1. Pt-Mg-Ga compound Pt₄MgGa₅ (space group Cm, monoclinic): HSEsol calculated bandgap 0.00 eV
2. strontium tin sulfide (SrSn₃S₄) (space group Pm, monoclinic): r2SCAN+rVV10 average volume per atom 24.6 Å^3/atom
3. amorphous Se₀.₇₉Ge₀.₂₁: r2SCAN+rVV10 (remark: a learned potential made the glass) constant-volume specific heat (harmonic approximation, 500 K) 0.315 J/g·K, constant-volume specific heat (harmonic approximation, 600 K) 0.317 J/g·K
4. ruthenium aluminum boride (Ru₃Al₂B₂) (space group Cmmm, orthorhombic): r²SCAN reflectance at 450 nm 41 %, reflectance at 550 nm 45 %, reflectance at 633 nm 47 %, reflectance at 650 nm 47 %
5. cobalt gold silicide (Co₃AuSi₆) (space group R3̄m, rhombohedral): r²SCAN Im ε_inter at ħω = 0.5 eV 41, Im ε_inter at ħω = 0.75 eV 30, Im ε_inter at ħω = 1 eV 17, Im ε_inter at ħω = 1.25 eV 14, Im ε_inter at ħω = 1.5 eV 11, Im ε_inter at ħω = 2 eV 10
6. MgAs₂Se₄ (space group R3̄m, rhombohedral): r2SCAN+rVV10 ratio of bulk modulus to shear modulus 1.70, longitudinal speed of sound 3.82 km s⁻¹, vt 2.19 km s⁻¹, Debye sound velocity vD 2.43 km s⁻¹, characteristic Debye temperature Θ 256 K, lower limit of lattice thermal conductivity 0.57 W/mK
7. tetragonal strontium molybdate(VI), neutral Sr-site vacancy, Sr-rich limit: r²SCAN variation of the total magnetic moment 0.0 μB
8. Ni2CuIn4 (space group I4/mmm): PBEsol formation energy -0.05 eV/atom
9. manganese palladium oxide (MnPd₂O₆) (space group P3̄1m, trigonal), 600 K: r2SCAN+rVV10 κ_lat (a axis) 65 W/mK, b-direction phonon thermal conductivity kph 65 W/mK, lattice thermal conductivity along [001] 3.0 W/mK
10. titanium vanadium nickel silicide (TiV₂NiSi₂) (space group R3̄m, rhombohedral), neutral Ti-site vacancy, 24-atom cell, chemical potentials of the pure elements: r²SCAN E_form 4.13 eV
11. MgZn2-type Li₂Ca: r²SCAN Fermi-level DOS projected onto Ca 3d orbitals (per eV per Ca atom) 0.72
12. Ag₄OSe (space group P4mm, tetragonal): r2SCAN+D3(BJ) (remark: doubtful: it relaxed to a cell whose proportions differ from the given one's by over 8%) average volume per atom 20.3 Å^3/atom
13. Ga₀.₇₅Al₀.₂₅Sb/InAs interface on GaSb(001): HSE06 + SOC conduction-band offset (InAs minus Ga0.75Al0.25Sb) -1.090 eV, valence-band offset (Ga0.75Al0.25Sb minus InAs) 0.473 eV, calculated band gap Eg of Ga0.75Al0.25Sb 0.880 eV, calculated band gap Eg of InAs 0.263 eV
14. palladium silver sulfide (Pd₆Ag₅S) (space group Immm, orthorhombic): r²SCAN Im ε_inter at ħω = 0.5 eV 74, Im ε_inter at ħω = 0.75 eV 57, Im ε_inter at ħω = 1 eV 39, Im ε_inter at ħω = 1.25 eV 30, Im ε_inter at ħω = 1.5 eV 25, Im ε_inter at ħω = 2 eV 17
15. barium gold tin sulfide (BaAu₂SnS₄) (space group C222₁, orthorhombic): r2SCAN+rVV10 electron effective mass me* along the a direction 0.32 m0, electron effective mass me* along the c direction 0.39 m0, effective electron mass in the b direction 0.53 m0
16. amorphous As15Se51Te34: r2SCAN+rVV10 (remark: a learned potential made the glass; this method failed its lab check; its conductivities tend to be low) κ at 300 K in the Allen-Feldman model 0.139 W/mK, coefficient of thermal diffusivity at 300 K 0.112 mm²/s
17. amorphous Hf₀.₅₅Nb₀.₄Zr₀.₀₅O₂.₂: r²SCAN (remark: a learned potential made the glass) zero-frequency dielectric constant 22.610
18. Y₂B₃C₂ (space group Cmmm, orthorhombic): r²SCAN stiffness matrix element C11 296 GPa, stiffness matrix element C12 -1.0 GPa, stiffness matrix element C13 104 GPa, stiffness matrix element C22 604 GPa, stiffness matrix element C23 19.0 GPa, stiffness matrix element C33 285 GPa
19. magnesium arsenide (MgAs₂) (space group P2₁/c, monoclinic): HSE06 calculated smallest direct gap 1.08 eV, calculated SOC-corrected band gap 1.08 eV
20. palladium tin sulfide (Pd₃Sn₂S₂) (space group R3̄m, rhombohedral), (0001) slab: r2SCAN+rVV10 electron work function 4.91 eV
21. potassium gallium silicide (KGaSi) (space group P6̄m2, hexagonal): r²SCAN average volume per atom 27.0 Å^3/atom
22. TiCoIr6 (space group P4/mmm): r²SCAN first-neighbor distance r(Ir–Ir) 2.65 Å, minimum Co–Ir interatomic distance 2.68 Å, minimum Ti–Ir interatomic distance 2.70 Å
23. Y-Mg-Ru compound YMgRu (space group P6̄2m, hexagonal): r²SCAN shear modulus 38.0 GPa, Young's modulus of elasticity 99.5 GPa, Poisson's ratio ν 0.31, density 5.85 g cm⁻³, K 87.2 GPa, universal anisotropic index 0.57
24. lithium iodide (LiI₇) (space group P1̄, triclinic): r2SCAN+rVV10 electric field gradient Vzz at Li 0.079 ×10²¹ V/m², quadrupole asymmetry parameter for lithium 0.84, Li NQCC (absolute value) 0.076 MHz, max. NQR freq. (Li) 0.042 MHz
25. trinickel tetrasulfide (space group Fd3̄m, cubic): vdW-DF2 formation energy -0.41 eV/atom [measured: formation enthalpy -301.2 kJ/mol (298 K)]
26. Zr-Ru-Sn compound Zr₃Ru₄Sn (space group R3̄m, rhombohedral): r²SCAN in-plane electron effective mass m*ab 0.39 m0, electron effective mass me* along the c direction 0.40 m0
27. ordered Cs₂S₀.₅Te₀.₅ (space group R3̄m, rhombohedral): HSE06 calculated bandgap 2.58 eV
28. GaTa4Te4Se4 (space group F-43m): r²SCAN rms Fermi velocity 0.69 10⁵ m/s, plasma energy along the a direction 0.55 eV, b-axis plasma energy ħω_p 0.55 eV, c-axis plasma frequency 0.55 eV
29. Sr (space group Fm-3m): MS2 longitudinal elastic wave velocity 2.80 km s⁻¹, transverse elastic wave velocity 1.56 km s⁻¹, characteristic Debye temperature Θ 131 K [measured: longitudinal speed of sound 2780 m/s (α (Cu type, fcc)), transverse speed of sound 1520 m/s, Debye temperature 147 K (compiled low-temperature limit)]
30. manganese gold selenide (MnAuSe₄) (space group P2/m, monoclinic), ↑↑↓: PBEsol total magnetic moment per atom 0.11 μB/atom
31. titanium tin platinum sulfide (TiSnPtS₆) (space group P3m1, trigonal), under +1.8% shear between [11̄00] and [112̄0]: MS2 calculated Eg (direct) 0.674 eV
32. C₂₁H₂₅NO₆ (space group P1, triclinic): r2SCAN+rVV10 m*_DOS (electrons) 15 m0, NC (300 K) 1.5e+21 cm⁻³, energy difference between the first and second conduction bands 1.03 eV, effective mass of holes 15 m0, hole DOS effective mass 12 m0, Nv at 300 K 1.1e+21 cm⁻³